## BaSr₂CrF₈ (space group P1̄)
r2SCAN+U shifted to the HSE06 gap results
direct absorption onset at α = 1 μm⁻¹: 4.95 eV
computed absorption onset relative to the band gap: 0.23 eV
direct absorption onset at α = 10 μm⁻¹: 9.08 eV
direct contribution to the absorption coefficient at 589 nm: 0.00 per μm
maximum theoretical PV efficiency for a 0.5-micrometer-thick absorber (direct absorption only): 0.0 %

## Ca₂MgPtO₆ (space group C2/m)
r2SCAN results
computed electronic band gap: 0.00 eV

## HfNb₂O₇ (space group Pa3̄), at 2 GPa
r2SCAN results
remark: without LO-TO splitting
highest phonon wavenumber at q = 0 (without LO–TO splitting): 1012 cm⁻¹

## Pb₂UTeO₈(010) (space group P2₁/c), outermost layer O, subsurface Pb, from the bulk band edges
r2SCAN results
CBM depth below vacuum: 4.56 eV

## ferroelectric LiNbO₃ (space group R3c), uniaxial strain ∥ [0001]: +2.4%, transverse dimensions constant
HSE06 results
computed electronic band gap: 5.02 eV
experiment: unstrained LiNbO3 (R3c): band gap = 4.0 eV (approximate value)

## C₂₈H₂₀F₄N₆ (space group P2₁/m), at 3 GPa
rVV10 results
unit-cell edge length a: 6.155 Å
lattice constant b: 22.75 Å
lattice parameter c: 7.882 Å
density ρ: 1.693 g cm⁻³
mean nearest-neighbour distance: 1.194 Å
relative volume change: -12.86 %
experiment: C28H20F4N6 (P21/m): a = 6.669, b = 22.884, c = 8.37 Å (single crystal, 300 K, single-crystal X-ray diffraction, on the paper's own axes)

## Ni₂CuAl₃ (space group Cmmm)
EAM (force field) results
wavenumber of the lowest-lying optical phonon at the Brillouin zone centre (negative if imaginary): -26.50 cm⁻¹

## Cd₂ClF₃ (space group Cmcm)
r2SCAN results
volume per atom: 17.2 Å^3/atom

## Cd₂V₂O₇ (space group P1̄)
r2SCAN results
energy above the convex hull: 6 meV per atom
cohesive energy per atom: 5.02 eV per atom
density ρ: 5.17 g cm⁻³

## Bi₂ZrS₅ (space group Cmcm)
r2SCAN+rVV10 results
electron effective mass along [100]: 0.38 m_0
effective electron mass in the b direction: 1.1 m_0
electron m* (∥ c): 3.8 m_0

## ScTi₂Pd₈ (space group C2/m)
r2SCAN results
optical absorption per unit volume of a small spherical particle in water between 400 and 700 nm: 10 μm²/μm³
optical absorption per unit volume of a small spherical particle in water between 700 and 1350 nm: 4.5 μm²/μm³

## Pd₅Zn₂As (space group Pbam)
r2SCAN results
optical absorption per unit volume of a small spherical particle in water between 400 and 700 nm: 19 μm²/μm³
optical absorption per unit volume of a small spherical particle in water between 700 and 1350 nm: 4.7 μm²/μm³